Calculated properties

r2SCAN predicts that intermetallic Y3CuSn2 (space group Pnma) has a resistivity–mean free path product along the worst axis of 70.5 ×10⁻¹⁶ Ω m². r²SCAN+rVV10 gives C9H10ClNO (space group P-1) a bulk modulus of 11 GPa. r2SCAN gives GdZrAu2Ga2 (space group P-6m2) an absorption cross section per unit volume of a small sphere in water from 400 to 700 nm of 14 μm²/μm³ and an absorption cross section per unit volume of a small sphere in water from 700 to 1350 nm of 4.2 μm²/μm³. r²SCAN+U gives PuBO3 (space group P21/m) a 6d-projected electron count per Pu site in the occupied bands of 1.1, an occupied Pu 6d band center relative to the valence band maximum of -5.53 eV, a 5f-projected electron count per Pu site in the occupied bands of 5.2, an occupied Pu 5f band center relative to the valence band maximum of -0.88 eV, a 2p-projected electron count per B site in the occupied bands of 1.0 and an occupied B 2p band center relative to the valence band maximum of -6.65 eV. r2SCAN predicts that kappa-Al2O3 (remark: without LO-TO splitting) has a highest Γ-point phonon frequency of 920 cm^-1. Experiment gives Al2O3 (corundum, R-3c) a highest zone-centre phonon of 751 cm⁻¹ (ceramic, Raman backscattering). r²SCAN+rVV10 gives the (101) surface plane of Zn2AsI (space group I-42d) an E_surf of 0.4 J/m2. r2SCAN predicts that AgBaLiSiTe4 (space group I-4) has a bulk modulus of 30 GPa. MS0 gives TiBaAs2O8 (space group P-3) a ΔHf of -2.3 eV per atom. r2SCAN gives dilute-limit Cu incorporation in intermetallic Ti2Ag (space group I4/mmm) (remark: it replaces Ag) an enthalpy of solution at saturation of 0.24 eV and a solute relaxation volume of -5.3 Å³ per solute atom. AM05 gives cobalt nickel vanadium silicide (Co3NiV2Si6) (space group Fmm2) a density of states within about 0.4 eV of the Fermi energy of 0.359 states/eV per atom and an energy relative to the composition-weighted average of Co2VSi3 and Ni2VSi3 in their P-4m2 forms of -27.20 meV atom⁻¹. r2SCAN predicts that the (112) surface plane of vanadium iron gallium silicide (V5Fe10Ga4Si) (space group I4/m) has an E_surf of 2.6 J/m2. r2SCAN predicts that HgPbTeO6 (space group P-31c) has an E above hull of 50 meV atom⁻¹, an atomization energy per atom of 3.37 eV per atom, a ρ of 8.42 g/cm3 and an energy of formation including the spin-orbit interaction of -0.815 eV per atom. HSE06 gives the (11-1) surface plane of Ga2Cu2Te3S (space group C2) (outermost layer CuGaTeS, subsurface Cu, from the bulk band edges) a surface ionisation energy of 5.3 eV. r²SCAN+rVV10 predicts that C7H3NO6U (space group P212121) has a C–H nearest-neighbor distance of 1.08 Å, a C–O nearest-neighbor distance of 1.26 Å, a C–N nearest-neighbor distance of 1.33 Å and a U–O nearest-neighbor distance of 1.77 Å. r²SCAN+rVV10 predicts that AuAsTe (space group Ima2) has a spectral position of the reflectivity minimum of 550 nm and a reflectivity at the dip of 49 %. band alignment in G0W0 (on r²SCAN's bands) gives the (001) surface plane of CaGe2O5 (space group Cmce) (remark: the crystal distorts in a learned potential) a surface G0W0 ionization potential of 7.96 eV and an E_vac − E_CBM (G0W0, most stable face) of 2.78 eV. r²SCAN+rVV10 with HSE06 band edges gives the Si_N defect in C28H16Cu2FeN12 (space group P-1) (site 2i at 0.12 0.09 0.86, in equilibrium with the phases into which the crystal would decompose) a formation energy (charge 0, Fermi level at VBM) of 5.34 eV and a formation energy (charge -1, Fermi level at VBM) of 6.77 eV. r²SCAN with spin–orbit coupling predicts that Si2BAs (space group I-42d) (remark: The undoped crystal's own electrons and holes change the coefficient by 10 μV/K or more up to 10¹⁸ per cm³ at 300 K, up to 10¹⁹ at 600 K and up to 10²⁰ at 900 K, and the second set's often at heavier doping and lower temperature too. Those values hang on the gap, and on giving electrons and holes the same relaxation time. r2SCAN usually makes a gap too narrow. HSE06 gives these bands a gap of 0.58 eV) has an undoped electrical conductivity over relaxation time along the a axis at room temperature of 0.029 ×10¹⁸ per Ω m s, an undoped electrical conductivity over relaxation time along the a axis at 600 K of 0.89 ×10¹⁸ per Ω m s, an undoped electrical conductivity over relaxation time along the a axis at 900 K of 3.7 ×10¹⁸ per Ω m s, an intrinsic c-axis conductivity per unit relaxation time (σc/τ) at room temperature of 0.011 ×10¹⁸ per Ω m s, an intrinsic c-axis conductivity per unit relaxation time (σc/τ) at T = 600 K of 0.33 ×10¹⁸ per Ω m s and an intrinsic c-axis conductivity per unit relaxation time (σc/τ) at T = 900 K of 1.4 ×10¹⁸ per Ω m s. r2SCAN gives ScZr2Ru (space group Immm) an Im ε_inter at ħω = 3 eV of 17 and an Im ε_inter at ħω = 5 eV of 11. r²SCAN+rVV10 with HSE06 band edges predicts that ZrCoBi (100) grown on BaCeO3 (010) has a valence band offset Ev(ZrCoBi) − Ev(BaCeO3) of 2.09 eV and a conduction band offset Ec(ZrCoBi) − Ec(BaCeO3) of -0.516 eV. r²SCAN+rVV10 predicts that Sb4Te3Se3 (space group Cm) has a ρ of 6.09 g/cm3, an energy relative to competing phases of 5 meV atom⁻¹ and an atomization energy per atom of 2.87 eV per atom. r²SCAN+rVV10 predicts that a random mixed crystal of WxMo1−xS2 (x = 0.238) (space group P63/mmc) has a ΔHf of -1.0 eV per atom. r2SCAN gives zirconium niobium arsenide (ZrNb2As) (space group Cmcm) a resistivity–mean free path product along the worst axis of 19.5 ×10⁻¹⁶ Ω m². HSE06 gives sodium yttrium telluride (NaYTe2) (space group R-3m) a calculated Eg (direct) of 2.97 eV, a calculated band gap in the presence of spin-orbit coupling of 1.52 eV and a calculated min. direct gap (incl. SOC) of 2.64 eV.